Calculated properties

LaRu2Zn2C [P4/mmm] by r2SCAN → compression modulus 157 GPa
Ti$_{3}$PtAl$_{2}$C [No. 227] by r2SCAN → C 2p orbital occupancy per atom 3.4, E$_{F}$-referenced center of mass of the occupied C 2p partial DOS -3.23 eV
rock-salt PbSe [Fm-3m] by r²SCAN+D3 → aggregate shear modulus 30.6 GPa, Young's modulus of a randomly oriented polycrystal 77.2 GPa, isotropic transverse contraction ratio 0.261, elastic stiffness c11 137 GPa, elastic stiffness c12 12.1 GPa, elastic stiffness c13 12.1 GPa; vs expt.: shear modulus = 26.2 GPa (isotropic average of measured elastic constants), Young's modulus = 65.2 GPa (300 K, ultrasonic pulse-echo), Poisson's ratio = 0.27 (polycrystal), C11 = 123.7 GPa (rock salt, 298 K), C12 = 19 GPa (cubic)
Ca2Gd2NiMnO8 [Cm] by r²SCAN+U shifted to the HSE06 gap → RI at 589 nm (vibration direction 4° from a) 2.21, n (E ∥ b, λ = 589 nm) 2.34, principal refractive index at 589 nm (axis nearly normal to the ab plane) 2.37
Na2Ti3Cl8 [C2/m] by r²SCAN+U → cell volume per atom 24.5 Å³/atom; vs expt.: Na2Ti3Cl8 (R-3m): volume = 24.20 Å³/atom (diffraction)
LaMgB$_{3}$O$_{7}$ [No. 67], mobile holes (h⁺) by r²SCAN + SOC → maximum S²σ/τ at room temperature 14 ×10¹⁰ W/(m K² s), maximum S²σ/τ at 600 K 22 ×10¹⁰ W/(m K² s), maximum S²σ/τ at 900 K 24 ×10¹⁰ W/(m K² s)
CaPt7Sb2P2 [I4/mmm], In substituting for Sb, 1 in 4 by PET-OMat-S (machine-learned potential) → ΔE$_{sub}$ 0.18 eV
C$_{9}$H$_{8}$S$_{3}$ [No. 19] by r²SCAN+rVV10 → hull distance 149 meV per atom, cohesive energy per atom 4.85 eV atom⁻¹, density ρ 1.57 g/cm3
ZrP$_{2}$O$_{6}$F$_{2}$, neutral P vacancy in a sheet, calculated in a cell of 33 atoms by HISS (remark: doubtful) → ionization energy 8.35 eV
Cu$_{2}$AsPO$_{7}$ [No. 8] by r²SCAN and HSE06 (remark: signs depend on the cell's orientation) → piezoelectric constant e$_{31}$ 0.46 C m⁻², piezoelectric constant e$_{32}$ 0.30 C m⁻², piezoelectric constant e$_{33}$ -0.08 C m⁻², piezoelectric constant e$_{35}$ -0.07 C m⁻²
NbW3CN3 [Cm], Mo substituting for W (next to 1 C and 5 N), 1 in 9 by PBEsol → density of states within about 0.4 eV of the Fermi energy 0.356 states/eV per atom
HfTaCN [No. 166] by PET-MAD-S 1.6 (machine-learned potential) → cell volume per atom 11.4 Å³/atom
TiNi$_{12}$ [No. 139] by r2SCAN → cell volume per atom 11.2 Å³/atom
zirconium silicate (ZrSiO$_{4}$) [No. 141], O vacancy by r²SCAN with HSE06 band edges (remark: further charges may be stable) → ZPL of the conduction-band-to-defect transition (initial charge state +1) 3.43 eV, E$_{rel}$ (e⁻ capture at q = +1) 1.23 eV, mean energy of the phonons coupled to electron capture by a center of charge +1 69 meV, lower bound on the HR factor for electron capture at charge +1 17.9, classical barrier height E$_{b}$ for radiationless electron capture at defect charge +1 0.99 eV, E$_{em}$ (radiative e⁻ capture, initial charge +1) 2.21 eV
MnFe$_{11}$Ir$_{4}$ [No. 221] by OFR2 → cell volume per atom 12.4 Å³/atom
a-Si-N-O (40 at.% N and 20 at.% O, balance Si), Zr atom occupying a Si site, average over sites by HSE06 (remark: this method missed its lab check in oxides; a learned potential made the glass; often inside a band) → vertical level position in the gap measured from E$_{V}$, charge change 0 to -1 4.87 eV, vertical charge transition level below the CBM, charge 0 to -1 -0.17 eV
AlTaN$_{2}$ [No. 194], temperature: 300 by Boltzmann equation in r²SCAN → mean κ$_{lat}$ at room temperature obtained by solving the phonon Boltzmann equation with r2SCAN force constants 48.78 W m⁻¹ K⁻¹, κ$_{lat}$ along the lowest-conductivity axis (T = 300 K, BTE, r²SCAN) 35.07 W m⁻¹ K⁻¹, highest-to-lowest directional ratio of lattice thermal conductivity κ$_{l}$ at room temperature obtained by solving the BTE with r2SCAN force constants 1.59, average phonon broadening relative to mode frequency at room temperature from the BTE with the r2SCAN functional 0.57 %, proportion of κ$_{L}$ due to wave-like phonon tunnelling at room temperature (Boltzmann equation, r2SCAN) 0.23 %
hafnon (hafnium silicate), As interstitial, in the growth environment that most promotes this defect by r²SCAN with HSE06 band edges (remark: further charges may be stable) → charge-state +4 formation energy (E$_{F}$ at the VB maximum) -3.28 eV, charge-state +2 formation energy (E$_{F}$ at the VB maximum) 1.66 eV, charge-state +1 formation energy (E$_{F}$ at the VB maximum) 4.79 eV, charge-state 0 formation energy (E$_{F}$ at the VB maximum) 8.88 eV
BeZnPo$_{2}$ [No. 122] by HSE06+D3 → formation energy from the elements -0.18 eV atom⁻¹
Rb$_{2}$CuBr$_{3}$Cl [No. 38] by PBEsol+DMFT (remark: not the ground state) → highest long-lived on-site d-electron moment in the paramagnetic (PM) phase 0.065 μ_B, highest instantaneous on-site magnetic moment of the d electrons 0.365 μ_B, quasiparticle mass enhancement factor m*/m$_{b}$ 1.019
Ge$_{8}$Se$_{7}$S [No. 2], neutral Ge vacancy, under Ge-rich conditions, 2i site with fractional coordinates 0.09, 0.22, 0.12 by r²SCAN+rVV10 → formation enthalpy 1.27 eV
davidlloydite (Zn$_{3}$(AsO$_{4}$)$_{2}$·4H$_{2}$O), evaluated at temperature T = 300 K by r2SCAN → frequency at which the normalised accumulated lattice thermal conductivity for 100 nm crystallites reaches 50% 55 1/cm, frequency at which the normalised accumulated lattice thermal conductivity for 100 nm crystallites reaches 90% 139 1/cm
La$_{2}$Ag$_{4}$Zn$_{3}$In [No. 115] by r2SCAN → free-carrier plasma energy without interband screening 4.78 eV, smallest eigenvalue of the unscreened plasma frequency tensor 4.15 eV, lowest plasmon energy 10.84 eV, −ε$_{1}$/ε$_{2}$ at 633 nm 0.75, fraction of incident sunlight absorbed by an opaque specimen 31 %, T$_{vis}$ of a 10 nm film 38 %
hexagonal WSe$_{2}$(0001) on top of orthorhombic SrGd$_{2}$O$_{4}$(100) by r²SCAN+rVV10 → interface separation energy 0.38 J/m^2, closest atomic contact across the interface 3.23 Å, potential step due to the interface dipole 0.45 eV
cubic Ir(100) on orthorhombic MoO$_{3}$(100) by r²SCAN+rVV10 with HSE06 band edges (remark: this method failed a lab check: a barrier's change between two metals on one substrate) → Schottky barrier height for electrons 0.254 eV, Schottky barrier height for holes 2.95 eV
Tl2NdSmS4 [P2/m] by r²SCAN+rVV10 (remark: 4f levels left out) → hull distance 1 meV per atom, density ρ 6.34 g/cm3, energy of formation including the spin-orbit interaction -1.658 eV atom⁻¹
ZnCr(BO3)2 [R-3] by r²SCAN+U → compression modulus 181 GPa
CaP$_{3}$NOF$_{18}$ [No. 1] by HSE06 → calculated minimum direct band gap 4.38 eV
LaH$_{2}$I [No. 166] by PBEsol+D3(BJ) (remark: without LO-TO splitting) → top zone-centre optical mode 1095 1/cm
RuCs2Cl6 [Fm-3m, cubic] by PBEsol → formation energy from the elements -1.34 eV atom⁻¹
SrBi2O6 [P-31m], (0001) surface by r²SCAN+rVV10 (remark: perhaps lowered by a distortion) → specific surface energy 1.61 J/m^2
BaInAlF$_{6}$ [No. 156], mobile holes (h⁺) by HSE06 + SOC → 300 K Seebeck coefficient when doped to 1e+18 carriers per cubic centimeter 680 μV/K, 300 K Seebeck coefficient when doped to 1e+19 carriers per cubic centimeter 483 μV/K, 300 K Seebeck coefficient when doped to 1e+20 carriers per cubic centimeter 289 μV/K, 300 K Seebeck coefficient when doped to 1e+21 carriers per cubic centimeter 127 μV/K